compound  symmetry  expt.  functional  remark  formation energy [eV/atom]
orthorhombic MoWRh4Cu2 intermetallic  #65  -  rVV10  doubtful: it includes the strain energy of another functional's geometry  -0.1
HfNb3Ru2Zn2  I4mm  -  PET-OMAD-S (machine-learned potential)  -  -0.1
NaBrO3  P213  formation enthalpy -334.1 kJ/mol, or -0.6925 eV/atom (298.15 K, National Bureau of Standards evaluation of thermochemical measurements)  PBE0  -  -0.5
orthorhombic NbW intermetallic  #25  -  DFT (PBEsol)  -  0.1